First-principles data

Crystal; Space group; Case; Method; Remark; Result; measured
BPSe4; I-4; -; HSE06 + spin-orbit coupling; -; undoped Seebeck coefficient at 900 K in the density-of-states scattering model 598 μV K⁻¹; -
Ba2CeReO6; C2/m, monoclinic; -; r2SCAN+U; -; "effective mass of holes normal to the (100) plane 0.66 m_e; hole mass parallel to the c-axis 1.3 m_e; hole effective mass along b 1.3 m_e"; -
Cu2SF; Imma, orthorhombic; -; r²SCAN; -; "main component Vzz of the EFG tensor at S 3.56 ×10²¹ V/m²; S quadrupolar asymmetry parameter ηQ 0.05; magnitude of the S quadrupole coupling constant 5.97 MHz; maximum sulfur nuclear quadrupole resonance (NQR) frequency 2.99 MHz; main component Vzz of the EFG tensor at F 9.36 ×10²¹ V/m²; F quadrupolar asymmetry parameter ηQ 0.09"; -
ZnTe; P63mc; In on Zn's site, site 2b at 1/3 2/3 0.75; DD-RSH-CAM; -; "(+/-) thermodynamic transition level above the valence band edge 2.04 eV; (+/-) thermodynamic transition level below the conduction band edge 0.77 eV"; -
K2CaAs2O7; P21/c; -; r²SCAN; -; mean atomic volume 16 Å³ per atom; volume = 15.85 Å³/atom (diffraction)
ScPaBr6; C2/m, monoclinic; -; r2SCAN+rVV10 shifted to the HSE06 gap; -; "computed absorption onset energy minus bandgap 0.02 eV; threshold energy for direct absorption of 10 per micrometer 1.11 eV; ideal solar conversion efficiency of a 0.5 micron thick PV cell without phonon-assisted absorption 30.9 %"; -
Rh3Ga4; R-3m, rhombohedral; substitutional gold impurity at the rhodium site (14-fold site), 1 of 12 replaced; HSE06; -; D(E) averaged from about 0.4 eV below to about 0.4 eV above EF 0.306 states/eV per atom; -
NaAg2OsBr8; P2/m, monoclinic; -; HSE06; -; computed bandgap 0.0 eV; -
AgScSnS4; Imma, orthorhombic; electron transport; r2SCAN + spin-orbit coupling; The undoped crystal's own electrons and holes change the coefficient by 10 μV/K or more up to 10¹⁸ per cm³ at 600 K and up to 10¹⁹ at 900 K, and the second set's often at heavier doping and lower temperature too. Those values hang on the gap, and on giving electrons and holes the same relaxation time. r2SCAN usually makes a gap too narrow. HSE06 gives these bands a gap of 0.92 eV; "600 K Seebeck coefficient when doped to 1e+18 carriers per cubic centimeter -239 μV K⁻¹; 600 K Seebeck coefficient when doped to 1e+19 carriers per cubic centimeter -210 μV K⁻¹; 600 K Seebeck coefficient when doped to 1e+20 carriers per cubic centimeter -86 μV K⁻¹"; -
Ba3Sc2O5S; P4/mmm, tetragonal; -; r²SCAN; -; "F_vib(50 K) 48 meV atom⁻¹; F_vib(100 K) 45 meV atom⁻¹; F_vib(200 K) 30 meV atom⁻¹; F_vib(298 K) 6 meV atom⁻¹; F_vib(600 K) -106 meV atom⁻¹; F_vib(1000 K) -312 meV atom⁻¹"; -
Li2Tl2STe3; C2, monoclinic; under biaxial strain of -1% in the (001) plane; r²SCAN; -; lowest optical-branch frequency at the BZ center (negative for an imaginary mode) 38.84 1/cm; -
AgZnAlF6; P-31c; Pm on Ag's site; r2SCAN with HSE06 band edges; "further charges may be stable; 4f levels left out"; "(2+/+) thermodynamic transition level above the valence band edge 3.87 eV; (2+/+) thermodynamic transition level below the conduction band edge 0.78 eV"; -
Al6NP4As; P3m1; -; WC; -; computed bandgap 0.3 eV; -
TaCrPt2; P4/mmm, tetragonal; -; r²SCAN; -; "electronic density of states N(EF) with SO coupling 0.84 per eV per atom; E_coh (SOC) 5.85 eV atom⁻¹"; -
Ca2AlF8; C2/m, monoclinic; -; r²SCAN; -; "hole effective mass at 3° from the c axis 14 m_e; hole effective mass along b 16 m_e; mh at 3° to the (100) plane normal 31 m_e"; -
Ba3Sb2S7; C2/c, monoclinic; -; HSE06; -; computed bandgap 2.8 eV; -
Lu6TcO12; R-3; -; r²SCAN; -; "D_calc 9.14 g/cc; energy above the lowest-energy combination of other phases 1 meV atom⁻¹; cohesion energy 6.82 eV atom⁻¹"; -
NbSb2 (niobium diantimonide); C2/m, monoclinic; electron transport; HSE06 + spin-orbit coupling; -; "300 K Seebeck coefficient when doped to 1e+18 carriers per cubic centimeter -13 μV K⁻¹; 300 K Seebeck coefficient when doped to 1e+19 carriers per cubic centimeter -16 μV K⁻¹; 300 K Seebeck coefficient when doped to 1e+20 carriers per cubic centimeter -44 μV K⁻¹; 300 K Seebeck coefficient when doped to 1e+21 carriers per cubic centimeter -25 μV K⁻¹"; -
YO (yttrium(II) oxide); R-3m, rhombohedral; -; r²SCAN; -; "unscreened Drude plasma frequency ħω_p 2.09 eV; minimum Drude plasma frequency over polarization directions 0.74 eV; lowest volume plasmon energy Ep 3.61 eV; width of the transparency window above the plasmon 1.26 eV; αs (opaque sample) 59 %; light transmittance τv of a 10 nm layer 48 %"; -
AlGaN2(100) [wurtzite (11-20)] covered by ScB2(11-20); -; -; r2SCAN+rVV10; -; "d_min (film–substrate) 1.62 Å; interface dipole Δ -0.02 eV"; -
C40 niobium disilicide; -; -; r²SCAN; -; mean atomic volume 15 Å³ per atom; volume = 14.60 Å³/atom (diffraction)
Mg3ZnO4; Pm-3m; -; r²SCAN; -; net magnetic moment μ 0.0 μ_B/atom; -
In2TiO5 (indium titanate); Pnma, orthorhombic; substitutional nickel impurity at the indium site, crystallographic site 4c, frac. coords. [0.17, 0.25, 0.74]; r2SCAN with HSE06 band edges; -; "(+/0) thermodynamic transition level above the valence band edge 1.41 eV; (+/0) thermodynamic transition level below the conduction band edge 2.28 eV; (0/-) thermodynamic transition level above the valence band edge 1.75 eV; (0/-) thermodynamic transition level below the conduction band edge 1.95 eV"; -
In2CrTe6; P2/m, monoclinic; -; r2SCAN+rVV10; -; ΔHf -0.2 eV atom⁻¹; -